Computed values

1. CdTi2 (I4/mmm), fixed Ti2Pd cell: DFT (PBE) computed electronic band gap 0.00 eV
2. Co4Fe3Si (Im-3m): r2SCAN meta-GGA ρ_calc 7.96 g/cc, signed distance to the hull of all other phases (positive above) 23 meV/atom, E_coh 4.99 eV atom⁻¹, electronic DOS g(E_F) 0.29 per eV per atom
3. Si2As2O7 (P321): r2SCAN+rVV10 atomic volume 15.9 Å³/atom
4. CsCl-type ScCu: DFT (PBE) mean density of states in a window of roughly ±0.2 eV centred on E_F 0.692 states/eV per atom, average band velocity magnitude at E_F 4.810 10⁵ m/s
5. Co2UB2 (I4/mmm): r2SCAN meta-GGA ρ_calc 10.89 g/cc, signed distance to the hull of all other phases (positive above) 32 meV/atom, E_coh 5.83 eV atom⁻¹, electronic DOS g(E_F) 0.34 per eV per atom
6. GeCr2SiSe6 (R3), free-standing 2D crystal, layer count 1: rVV10 cleavage energy 0.38 J m⁻²
7. ordered InAs0.2Sb0.8 (I-4m2): DFT (PBE) G_VRH 19.93 GPa, polycrystalline Young's modulus (Hill) 51.00 GPa, elastic constant C11 69.10 GPa, elastic constant C12 17.66 GPa, elastic constant C13 29.49 GPa, elastic constant C33 55.02 GPa
8. Bi2GaCa3Ba3 (P-62m): r2SCAN meta-GGA magnetic moment 0.11 μ_B/atom
9. GaIn2N3 (P-3m1), +2% equibiaxial strain in (0001): GFN1-xTB (tight binding) lowest zone-centre optic mode frequency (negative when imaginary) 83.59 cm⁻¹
10. SnBaTl2Se4 (I-42m): HSE06 hybrid DFT computed minimum vertical gap between the valence and conduction bands 1.65 eV
11. TlLiO2 (R-3m): r2SCAN meta-GGA atomic volume 11.9 Å³/atom
12. zinc-blende gallium(III) phosphide, at a pressure of 2 GPa: WC computed min. direct gap 1.958 eV; vs experiment: GaP (zincblende, F-43m) at ambient pressure: smallest direct gap 2.78 eV (300 K, at zone centre)
13. AuKH2O2 (Pm): SevenNet-0 (machine-learned potential) lowest zone-centre optic mode frequency (negative when imaginary) 43.82 cm⁻¹
14. potassium thiogallate (KGaS2) (I-42d): DFT (PBE) magnetic moment 0.00 μ_B/atom
15. TiTaC2 (P4/mmm): DFT (PBE) atomic volume 10.8 Å³/atom
16. HfSiC2 (R3m): DFT (PBEsol) (remark: doubtful) average ε_∞ 12.29, direction-averaged n(0) 3.506
17. antimony sulfobromide (SbSBr) (Pmc21): r2SCAN+D4 ρ_calc 4.68 g/cc; vs experiment: SbSBr (Pnma): density 4.94 g/cm³ (298 K, X-ray)
18. LaCd2SbO6 (R-3): r2SCAN meta-GGA atomic volume 14.8 Å³/atom
19. GaAl3As4 (R3m): DFT (PBEsol) Debye characteristic temperature from elastic data 366.2 K
20. diamond (carbon): DFT (PBE) atomic volume 5.7 Å³/atom; vs experiment: volume 5.67 Å³/atom (313 K, diffraction)
21. Si2CS2 (I-4m2): HSEsol computed minimum vertical gap between the valence and conduction bands 1.93 eV, ρ_calc 2.62 g/cc
22. CuNi2O2(BO3) (P2/m): r2SCAN meta-GGA ρ_calc 5.52 g/cc, signed distance to the hull of all other phases (positive above) 22 meV/atom, E_coh 5.19 eV atom⁻¹, electronic DOS g(E_F) 0.15 per eV per atom
23. Al2NiCo(001) surface (P21), t_film = 9.1 Å: DFT (PBEsol) WF 4.47 eV
24. Ga3Mg5 (C2/m): a learned potential, on a structure that the potential relaxed and DFT didn't mean atomic volume of the structure optimised with a machine-learned potential and not with DFT 20.20 Å³/atom, MLFF formation energy E_form of the MLFF-optimised structure without DFT re-optimisation -0.108 eV atom⁻¹, ML-potential decomposition energy (negative if stable, structure relaxed by the potential and not by DFT) 28 meV/atom
25. ZnLaSbO (P4/nmm): r2SCAN+rVV10 ρ_calc 6.73 g/cc, signed distance to the hull of all other phases (positive above) -76 meV/atom, E_coh 4.85 eV atom⁻¹
26. CuGa2Ge2P5 (C2): r2SCAN meta-GGA ρ_calc 4.27 g/cc, E_coh 3.72 eV atom⁻¹
27. NiMgKO6I(11-20) surface (P312), t_film = 10.4 Å: DFT (PBEsol) (remark: doubtful) surface energy 0.50 J m⁻²
28. manganese trifluoride (MnF3) (C2/m): r2SCAN+U ρ_calc 3.47 g/cc, signed distance to the hull of all other phases (positive above) 7 meV/atom; vs experiment: MnF3 (triclinic, distorted rhombohedral, P-1): density 3.66 g/cm³ (powder, X-ray diffraction)
29. thorium nitride fluoride (ThNF) (R-3m): HSE06 hybrid DFT computed minimum vertical gap between the valence and conduction bands 3.28 eV; vs experiment: band gap 3.0 eV (approximate experimental value)
30. Rh2Ti7B10 (Cmmm): DFT (PBE) magnetic moment 0.00 μ_B/atom
31. TiSiC2 (R3m): DFT (PBEsol) static k value 20.0
32. W2Be3Si (P63/mmc): r2SCAN meta-GGA ρ_calc 10.74 g/cc, signed distance to the hull of all other phases (positive above) 24 meV/atom, E_coh 5.63 eV atom⁻¹, electronic DOS g(E_F) 0.26 per eV per atom